When ZnRuFeW (space group F-43m, No. 216) is calculated with r2SCAN, the real part of the dielectric constant at a wavelength of 633 nm is 9.4 and the imaginary part of the dielectric constant at a wavelength of 633 nm is 26.

We ran r2SCAN+rVV10 on PmKCs2Cl6 (space group P21/c, No. 14) and found that its hole effective mass along b is 15 m₀, its hole effective mass at 6° from the normal to the ab plane is 18 m₀ and its hole eff. mass (6° from a) is 28 m₀.

We ran rev-vdW-DF2 on PtTe (space group R-3m, No. 166) (uniaxial strain ∥ [1-100]: +2.4%, transverse dimensions constant) (remark: without LO-TO splitting) and found that its ω_max(Γ) is 165 1/cm. Measurements on PtTe (R-3m) find a highest zone-centre phonon of 185.1 cm⁻¹ (film, Raman).

When ordered In0.25Ga0.375Al0.375As (space group P3m1, No. 156) ((10-10) in-plane biaxial strain of -0.8%) is calculated with HSE06, the cell volume per atom is 23.9 Å³ per atom.

We ran r2SCAN+U on Cr3Zn2O8 (space group P63mc, No. 186) and found that its theoretical E_gap is 0.48 eV.

When GaCr2C MAX phase (uniaxially strained by +1% along [0001]) is calculated with r2SCAN, the density of states within about 0.2 eV of the Fermi energy is 0.720 states/eV per atom, the total energy per atom referenced to zero strain is 0.932 meV atom⁻¹ and the σ (uniaxial, tension positive) is 2.804 GPa.

When Sb3O2F5 (space group P2/c) is calculated with r2SCAN+rVV10, the ρ is 5.01 g cm⁻³, the formation energy ΔEcp relative to the most competing phases is -8 meV atom⁻¹ and the cohesive energy is 4.03 eV per atom.

When AgCoY4 (space group F-43m, No. 216) is calculated with r2SCAN, the EFG Vzz (Co) is 5.00 ×10²¹ V/m², the EFG asymmetry parameter η at the Co site is 0.00, the magnitude of CQ(Co) is 50.7 MHz, the position of the highest-frequency peak in the cobalt NQR spectrum is 10.9 MHz, the EFG Vzz (Ag) is -2.93 ×10²¹ V/m² and the EFG asymmetry parameter η at the Ag site is 0.00.

We ran r2SCAN+rVV10 on amorphous Sn61Zn39 oxide (remark: a learned potential made the glass) and found that its mass density is 6.37 g cm⁻³.

We ran r2SCAN+rVV10 on the (100) BiBa6Se4 surface (space group Cmcm, No. 63) (outermost layer 0.5 Bi (out of BiBa6Se4), subsurface Ba6Bi0.5Se4 (out of BiBa6Se4) and BiBa6Se4) and found that its surface energy γ is 0.80 J/m^2.

When AlBiO3 (space group Pcca, No. 54) (T/K = 600) is calculated with r2SCAN, the median MFP of heat-carrying phonons is 5.3 nm, the thermal-conductivity-weighted median phonon group velocity is 2.2 km/s and the median heat-carrier lifetime is 3.5 ps.

We ran r2SCAN on ZnSrBa (space group I4mm, No. 107) and found that its shortest Sr–Zn bond length is 3.37 Å and its shortest Ba–Zn bond length is 3.50 Å.

When TeSe (space group Fddd) is calculated with r2SCAN+rVV10, the ΔEf is 0.17 eV per atom.

We ran r2SCAN with spin–orbit coupling on Sc2GeTe4 (space group C2/m, No. 12) (remark: The undoped crystal's own electrons and holes change the coefficient by 10 μV/K or more up to 10¹⁹ per cm³ at 600 K and up to 10²⁰ at 900 K, and the second set's often at heavier doping and lower temperature too. Those values, of which some even have their sign reversed, hang on the gap, and on giving electrons and holes the same relaxation time. r2SCAN usually makes a gap too narrow. HSE06 gives these bands a gap of 0.66 eV) and found that its Seebeck coefficient S of the undoped material at 300 K along the principal axis of lowest conductivity is -285 μV/K, its Seebeck coefficient S of the undoped material at 600 K along the principal axis of lowest conductivity is -311 μV/K and its Seebeck coefficient S of the undoped material at 900 K along the principal axis of lowest conductivity is -269 μV/K.

When the (001) ThTl4Te4 surface (space group C2/m, No. 12) is calculated with r2SCAN, the VBM depth below vacuum is 4.59 eV.

We ran r2SCAN+SOC on Ba(Mg) (12-fold site) in anticotunnite Mg2Si (1 of 16 replaced) and found that its density of states within about 0.4 eV of the Fermi energy is 0.246 states/eV per atom.